Computed values

r2SCAN run on Sr3Pd2Au2Si4 (Immm) (remark: metallic, and in good metals electrons carry most of the heat) finished: bulk over shear modulus = 2.24, longitudinal sound speed = 4.39 km/s, transverse sound speed = 2.32 km/s, mean sound speed = 2.60 km/s, Debye temperature = 278 K, minimum lattice thermal conductivity = 0.65 W/(m K)
r2SCAN run on La2RhIr3P4 (P-4m2) (remark: metallic, and in good metals electrons carry most of the heat) finished: bulk over shear modulus = 2.26, longitudinal sound speed = 5.13 km/s, transverse sound speed = 2.71 km/s, mean sound speed = 3.03 km/s, Debye temperature = 350 K, minimum lattice thermal conductivity = 0.89 W/(m K)
r2SCAN run on CuPbSm (P6₃/mmc) (remark: metallic, and in good metals electrons carry most of the heat) finished: bulk over shear modulus = 1.67, longitudinal sound speed = 3.65 km/s, transverse sound speed = 2.11 km/s, mean sound speed = 2.34 km/s, Debye temperature = 243 K, minimum lattice thermal conductivity = 0.53 W/(m K)
r2SCAN+rVV10 run on SnTe₃Tl₄ (I4/mcm) finished: bulk over shear modulus = 1.85, longitudinal sound speed = 2.59 km/s, transverse sound speed = 1.45 km/s, mean sound speed = 1.62 km/s, Debye temperature = 152 K, minimum lattice thermal conductivity = 0.31 W/(m K) [observed: Debye temperature 118 K (polycrystal, hot-pressed)]
r2SCAN run on S₃Se₂Y₆ (R3̄m) (remark: metallic, and in good metals electrons carry most of the heat) finished: bulk over shear modulus = 2.00, longitudinal sound speed = 5.16 km/s, transverse sound speed = 2.83 km/s, mean sound speed = 3.15 km/s, Debye temperature = 327 K, minimum lattice thermal conductivity = 0.73 W/(m K)
r2SCAN+U run on FeO₇P₂ (P2₁) finished: bulk over shear modulus = 1.94, longitudinal sound speed = 5.94 km/s, transverse sound speed = 3.28 km/s, mean sound speed = 3.66 km/s, Debye temperature = 457 K, minimum lattice thermal conductivity = 1.2 W/(m K)
r2SCAN run on La₂O₂Sb (I4/mmm) (remark: metallic, and in good metals electrons carry most of the heat) finished: bulk over shear modulus = 2.08, longitudinal sound speed = 4.21 km/s, transverse sound speed = 2.28 km/s, mean sound speed = 2.55 km/s, Debye temperature = 266 K, minimum lattice thermal conductivity = 0.60 W/(m K)
r2SCAN run on AsCoNb₂ (P2₁/m) (remark: metallic, and in good metals electrons carry most of the heat) finished: bulk over shear modulus = 1.92, longitudinal sound speed = 6.14 km/s, transverse sound speed = 3.41 km/s, mean sound speed = 3.80 km/s, Debye temperature = 454 K, minimum lattice thermal conductivity = 1.2 W/(m K)
r2SCAN+U run on Mn4SiO7 (P63) finished: bulk over shear modulus = 2.35, longitudinal sound speed = 6.79 km/s, transverse sound speed = 3.54 km/s, mean sound speed = 3.96 km/s, Debye temperature = 525 K, minimum lattice thermal conductivity = 1.5 W/(m K)
r2SCAN run on Gd₂GeO₅ (Pnma) finished: bulk over shear modulus = 2.06, longitudinal sound speed = 5.80 km/s, transverse sound speed = 3.15 km/s, mean sound speed = 3.51 km/s, Debye temperature = 438 K, minimum lattice thermal conductivity = 1.2 W/(m K)
r2SCAN+rVV10 run on Ag₂BaS₂Se₂Sn (C2) finished: bulk over shear modulus = 2.47, longitudinal sound speed = 3.35 km/s, transverse sound speed = 1.72 km/s, mean sound speed = 1.92 km/s, Debye temperature = 193 K, minimum lattice thermal conductivity = 0.43 W/(m K)
r2SCAN run on InSr₂Zn₇ (P4̄m2) (remark: metallic, and in good metals electrons carry most of the heat) finished: bulk over shear modulus = 2.09, longitudinal sound speed = 3.88 km/s, transverse sound speed = 2.10 km/s, mean sound speed = 2.34 km/s, Debye temperature = 253 K, minimum lattice thermal conductivity = 0.59 W/(m K)
r2SCAN run on Ge₃La₂Rh₄Ti (P4̄m2) (remark: metallic, and in good metals electrons carry most of the heat) finished: bulk over shear modulus = 3.17, longitudinal sound speed = 4.82 km/s, transverse sound speed = 2.27 km/s, mean sound speed = 2.55 km/s, Debye temperature = 287 K, minimum lattice thermal conductivity = 0.74 W/(m K)
r2SCAN run on Al₂CaO₆Si (C2/c) finished: bulk over shear modulus = 1.82, longitudinal sound speed = 6.24 km/s, transverse sound speed = 3.51 km/s, mean sound speed = 3.91 km/s, Debye temperature = 488 K, minimum lattice thermal conductivity = 1.3 W/(m K) [observed: Al2CaO6Si (alloy, C2/c): Debye temperature 820 K (calorimetric, T^3 law applied to the lowest-temperature adiabatic heat capacities)]
r2SCAN+rVV10 run on Se₄SnZn₂ (P4̄2m) finished: bulk over shear modulus = 1.84, longitudinal sound speed = 3.86 km/s, transverse sound speed = 2.17 km/s, mean sound speed = 2.41 km/s, Debye temperature = 245 K, minimum lattice thermal conductivity = 0.53 W/(m K)
r2SCAN run on Ag3F (P21/m) (remark: metallic, and in good metals electrons carry most of the heat) finished: bulk over shear modulus = 4.60, longitudinal sound speed = 3.56 km/s, transverse sound speed = 1.46 km/s, mean sound speed = 1.65 km/s, Debye temperature = 197 K, minimum lattice thermal conductivity = 0.58 W/(m K)
r2SCAN run on Ca₂La₂Rh₃ (R3̄m) (remark: metallic, and in good metals electrons carry most of the heat) finished: bulk over shear modulus = 3.67, longitudinal sound speed = 3.55 km/s, transverse sound speed = 1.59 km/s, mean sound speed = 1.79 km/s, Debye temperature = 184 K, minimum lattice thermal conductivity = 0.45 W/(m K)
r2SCAN run on Mn2FePd8 (C2/m) (remark: metallic, and in good metals electrons carry most of the heat) finished: bulk over shear modulus = 2.79, longitudinal sound speed = 4.84 km/s, transverse sound speed = 2.38 km/s, mean sound speed = 2.67 km/s, Debye temperature = 325 K, minimum lattice thermal conductivity = 0.89 W/(m K)
r2SCAN run on Ni₄P₄Sr₃ (Immm) (remark: metallic, and in good metals electrons carry most of the heat) finished: bulk over shear modulus = 1.79, longitudinal sound speed = 5.56 km/s, transverse sound speed = 3.15 km/s, mean sound speed = 3.50 km/s, Debye temperature = 401 K, minimum lattice thermal conductivity = 0.98 W/(m K)
r2SCAN run on In₅Ni₂Zr₄ (P2/m) (remark: metallic, and in good metals electrons carry most of the heat) finished: bulk over shear modulus = 1.79, longitudinal sound speed = 4.75 km/s, transverse sound speed = 2.69 km/s, mean sound speed = 2.99 km/s, Debye temperature = 326 K, minimum lattice thermal conductivity = 0.76 W/(m K)
r2SCAN+U run on GaAl2VO6 (R3) finished: bulk over shear modulus = 2.05, longitudinal sound speed = 8.98 km/s, transverse sound speed = 4.88 km/s, mean sound speed = 5.45 km/s, Debye temperature = 774 K, minimum lattice thermal conductivity = 2.4 W/(m K)
r2SCAN run on As₂CrV (Pmc2₁) (remark: metallic, and in good metals electrons carry most of the heat) finished: bulk over shear modulus = 1.23, longitudinal sound speed = 5.55 km/s, transverse sound speed = 3.46 km/s, mean sound speed = 3.81 km/s, Debye temperature = 447 K, minimum lattice thermal conductivity = 1.1 W/(m K)
r2SCAN run on NbO₂₄P₆Sb₃ (R3) finished: bulk over shear modulus = 2.05, longitudinal sound speed = 5.33 km/s, transverse sound speed = 2.90 km/s, mean sound speed = 3.23 km/s, Debye temperature = 401 K, minimum lattice thermal conductivity = 1.1 W/(m K)
r2SCAN+rVV10 run on SiS (Cmc21) finished: bulk over shear modulus = 1.39, longitudinal sound speed = 5.20 km/s, transverse sound speed = 3.15 km/s, mean sound speed = 3.48 km/s, Debye temperature = 369 K, minimum lattice thermal conductivity = 0.81 W/(m K)